Simulation summary

When Ir3Ge7-type Mo3Sb7 is calculated with r2SCAN, the C11 is 176 GPa, the C12 is 86.1 GPa and the C44 is 65.7 GPa. Experiment gives it a C11 of 178 GPa (300 K, resonant ultrasound spectroscopy), a C12 of 83 GPa (cubic, single crystal, 300 K, inelastic x-ray scattering group velocities) and a C44 of 68 GPa (300 K, resonant ultrasound spectroscopy).
We ran PBEsol on AlPO4 (space group Cmcm) and found that its atomic volume is 9.7 A^3/atom. When AlPO4 (P3221) is measured, the volume is 12.88 Å³/atom (298 K, diffraction).
When TlMgScTe3 (space group P2_1/m) is calculated with r²SCAN+rVV10, the convex hull distance ΔE_hull is 55 meV atom⁻¹, the cohesive energy of the solid is 3.66 eV per atom, the density is 5.66 g cm⁻³ and the formation enthalpy with spin-orbit coupling is -0.977 eV per atom.
We ran r2SCAN on Mg14ZnAl (space group P4/mmm) and found that its atomic volume is 21.5 A^3/atom.
When a H interstitial defect (H_i) in Si42.86N57.14 glass (at.%) is calculated with HSE06 (remark: this method missed its lab check in oxides; a learned potential made the glass; only 3 of 12 sites gave a value), the trap level σ over sites (vertical transition 0 → -1, energies from E_v) is 0.85 eV.
We ran r2SCAN on Ge in dilute solid solution in beta-Mn-type Mo3Co2N (remark: it replaces Co; with a chemical potential of 0.0 eV for the replaced atom) and found that its heat of solution with respect to the pure elemental solute is -0.73 eV.
When FrRbLuInI6 (space group F-43m) is calculated with r²SCAN+D4, the enthalpy of formation is -1.61 eV per atom.
When the Ge 3d5/2 photoelectron line of type-II clathrate Ge (space group Fd-3m) is calculated with HSE06, the core-electron binding energy (CEBE) measured from the VB top is 27.89 eV.
We ran PBEsol on IrCuZn6 (space group Pmm2) and found that its θ_D^el is 322.0 K.
We ran an optimally tuned hybrid with spin-orbit coupling on monoclinic GaTe and found that its calculated band gap is 1.61 eV. In the lab, GaTe (C2/m) shows a band gap of 1.66 eV (layered, 300 K).
When Ba2Sr5Bi3P2 (space group I4/mmm) is calculated with r²SCAN+rVV10, the C11 is 74.7 GPa, the C12 is 6.3 GPa, the C13 is 12.2 GPa, the C33 is 64.4 GPa, the C44 is 11.9 GPa and the C66 is 13.5 GPa.
We ran r2SCAN on MgAg2Ga (space group P4/mmm) and found that its atomic volume is 17.3 A^3/atom.